Calculated properties

At the HSE06 level, Sr2LaTaN4 [Pmn21] shows a theoretical bandgap energy of 2.78 eV.
According to revPBE+D3, Sn3Sc5 [#193] has a unit-cell parameter a of 8.324 Å and a lattice constant c of 5.952 Å. In experiments on it, a = 8.35, c = 6.055 Å (diffraction).
At the PBEsol level, spinel Cr2HgS4 shows a total magnetic moment per atom of 0.86 μ_B/atom. Experiment gives Cr2HgS4 (Fd-3m) a saturation moment per atom of 0.8571 μB (2 K, SQUID magnetometry).
According to r2SCAN, LaPt2CuAl [I-4m2] has a DOS at the Fermi level (SOC included) of 0.42 per eV per atom and a cohesive energy per atom with spin-orbit coupling (SOC) of 5.23 eV per atom.
At the r2SCAN level, ScRhAuZn [I-4m2] shows an occupation n_3d per Zn atom of 10 and a centroid of the occupied Zn 3d PDOS (E_F = 0) of -7.57 eV.
According to r2SCAN with HSE06 band edges, a Ca_i center in ZrCa2O4 [#55] (defect formation energy minimized over growth conditions) (remark: further charges may be stable) has an E_f(q = +2, E_F = E_VBM) of -4.46 eV and an E_f(q = 0, E_F = E_VBM) of 5.17 eV.
At the r2SCAN level, Pd2HfMgSb2 [#122] shows a C11 of 158 GPa, a C12 of 87.3 GPa, a C13 of 84.4 GPa, a C33 of 157 GPa, a C44 of 59.3 GPa and a C66 of 55.0 GPa.
According to r2SCAN shifted to the HSE06 gap + SOC, BeTlKBr4 [#11] has a zero-frequency electronic refractive index of 1.90, an ε_inf of 3.62, a n(589 nm) of 1.96, an optical anisotropy Δn in the long-wavelength limit of 0.036, a double refraction for 589 nm light of 0.042 and an Abbe number V_d of 24.
According to r2SCAN, ZnAuCuMg3Y3 [#174] has an average Bader volume per Y atom of 18.0 Å3, an average Bader volume per Mg atom of 9.0 Å3, an average Bader volume per Cu atom of 40.9 Å3, an average Bader volume per Au atom of 40.8 Å3 and an average Bader volume per Zn atom of 37.2 Å3.
At the r2SCAN+U level, a random alloy of LuV0.75Co0.25O3 [#62] shows a mixing enthalpy of -27.1 meV per atom, an interaction parameter Ω of -0.724 eV per shared site, a net magnetic spin moment μ_spin of 0.37 μ_B/atom, a density of 8.43 g/cm3 and a volume in excess of the Vegard's law prediction of 1.6 %.
According to r2SCAN, PbCu2Se2O6Br2 [#63] has a theoretical minimum vertical gap between the valence and conduction bands of 1.30 eV and a theoretical electronic band gap E_g with SOC included of 1.17 eV.
According to r2SCAN, anhydrite (CaSO4) [#63] has an isotropic average of the static dielectric tensor of 6.7, an average polar optical phonon (POP) energy of 60 meV and a mean energy of the phonon modes ⟨E_ph⟩ of 60 meV. As measured, CaSO4 (Cmcm) has a static permittivity of 5.66.
At the r2SCAN+rVV10 level, SnIrSr5N2 [#123] shows a volume dependence of the magnetic moment, ∂ln m/∂ln V of 0.28 and a bulk modulus of elasticity of 51.4 GPa.
At the r2SCAN level, RbBe2B3O7 [#31] (remark: signs depend on the cell's orientation) shows a linear electrooptic coefficient r33 (electronic only) of -0.46 pm/V, a linear electrooptic coefficient r23 (electronic only) of 0.21 pm/V, a linear electrooptic coefficient r42 (electronic only) of 0.23 pm/V, a linear electrooptic coefficient r51 (electronic only) of 0.06 pm/V and a linear electrooptic coefficient r13 (electronic only) of 0.06 pm/V.
According to r2SCAN + SOC, SrMo2O11Se2 [#2] has a spin splitting of the valence band of 0.00 meV, a valence-band spin-splitting strength α_v of 0.00 eV Å, a conduction band spin-splitting energy of 0.00 meV and a spin-splitting coefficient α_CB of 0.00 eV Å.
According to r2SCAN, La3Mg2RuO9 [P21/c] has an electron m* (∥ a) of 6.4 mₑ.
At the r2SCAN level, a V_S^{0} center in Cu3BiS4 [#121] (at the S-rich extreme) shows a ΔE_f without atomic relaxation of 1.78 eV and a total moment difference (final − initial) of 0.0 Bohr magnetons.
According to r2SCAN+U, NiCO4 [#4] has a rate of change of the band gap with pressure of -23.9 meV/GPa, a theoretical change in band gap per unit volumetric strain of 1.73 eV, a volume dependence of the magnetic moment, ∂ln m/∂ln V of 0.06 and a bulk modulus of elasticity of 72.4 GPa.
According to HSE06, a C_O center in MgO [#225] has a zero-phonon line for hole capture in charge state -1 of 3.75 eV, a relaxation energy for hole capture in charge state -1 of 1.18 eV, a mean phonon energy E_ph for capture of a hole by the -1 charge state of 71 meV, a lower bound to the Huang-Rhys S factor for hole capture at a centre in charge state -1 of 16.7, a classical barrier for nonradiative hole capture in charge state -1 of 1.40 eV and an emission peak energy for radiative hole capture in charge state -1 of 2.57 eV.
According to PET-OMAD-S (machine-learned potential), ordered Zr4Zn0.5Cd0.5Ga [#89] has a B_0 of 97 GPa.
According to r2SCAN, PbTl3Cs2 [#15] has a plasma frequency of 3.23 eV, an rms Fermi velocity ⟨v_F²⟩^(1/2) of 6.88 ×10⁵ m/s, a bulk resistivity × electron mean free path of 34.0 ×10⁻¹⁶ Ω m², an ω_p,min of 0.43 eV, a plasma frequency along the direction where it is highest of 5.54 eV and a ρλ product along the best axis of 11.7 ×10⁻¹⁶ Ω m².
According to r2SCAN+rVV10, Ba4AuGa [P4/mmm] has a 5d-projected local density of states at the Fermi level per eV per barium atom of 0.68, a 5d-projected local density of states at the Fermi level per eV per gold atom of 0.051, a 4s-projected local density of states at the Fermi level per eV per gallium atom of 0.039 and a 4p-projected local density of states at the Fermi level per eV per gallium atom of 0.73.
At the r2SCAN level, Au6LaCa2 [#191] shows a 3d-projected local density of states at the Fermi level per eV per calcium atom of 0.35, a 5d-projected local density of states at the Fermi level per eV per lanthanum atom of 1.22, a 4f-projected local density of states at the Fermi level per eV per lanthanum atom of 0.15 and a 5d-projected local density of states at the Fermi level per eV per gold atom of 0.055.
According to r2SCAN+rVV10, TlNaTeCl6 [#163] has an electron band mass of 1.70 mₑ.